DFT results

Formula, Space group, System, Functional, Result, experimental value
V2IrPd, P4/mmm, -, DFT-r2SCAN, bulk modulus 213 GPa, -
Ca3Ni3Zn, Cmcm, -, DFT-r2SCAN, formation energy -0.2 eV per atom, -
C10H11N3O2, P-1, -, r²SCAN+rVV10, energy above hull 319 meV/atom; cohesive energy 4.80 eV/atom; density 1.42 g/cm³, -
RbSm2CuS4, Cmcm, -, DFT-r2SCAN, rms displacement along one axis at 298 K (Rb) 0.123 Å; rms displacement along one axis at 298 K (Sm) 0.086 Å; rms displacement along one axis at 298 K (Cu) 0.115 Å; rms displacement along one axis at 298 K (S) 0.093 Å, -
ZnCAs2, R-3m, -, PET-MAD-S 1.6 (machine-learned potential), bulk modulus 46 GPa, -
Y3Ir3Ga, Cmcm, -, DFT-r2SCAN, width of hyperbolic range 0.00 eV; mean interband ε2 from 800 to 2500 nm 38, -
CoIrCuGe, F-43m, -, DFT-r2SCAN, absorption of a small sphere in water (400 to 700 nm) 20 μm²/μm³; absorption of a small sphere in water (700 to 1350 nm) 4.7 μm²/μm³, -
Ga2AlSb2As, Imm2, -, SevenNet-0 (machine-learned potential), bulk modulus 48 GPa, -
Ba12FeSi3S20, Pm, -, r²SCAN+rVV10, electron effective mass 3.50 electron masses, -
CuHg2GaSe2S2, Fmm2, superlattice with a 1 + 1 repeat, SevenNet-0 (machine-learned potential), volume 25 Å³ per atom, -
Ni2Ge on Si(110), -, -, DFT-r2SCAN, interface energy 0.10 J/m², -
scheelite-type PbWO4, I41/a, -, r²SCAN+rVV10, volume 15 Å³ per atom, "volume = 14.81 Å³/atom (290 K, diffraction)"
CoTi2Se4, C2/m, -, optB88-vdW, magnetic moment 0.1 μB per atom, -
BaAuO2, P63/mmc, -, DFT-r2SCAN, magnetisation 0.12 T; spin polarisation at Fermi level -100 %, -
C10H8MnN6O4S2, P-1, -, r²SCAN+rVV10, bulk modulus 18 GPa, -
Ca5Ru2N6, C2/c, -, DFT-r2SCAN, nearest neighbours (Ru–N) 1.83 Å; nearest neighbours (Ca–N) 2.34 Å, -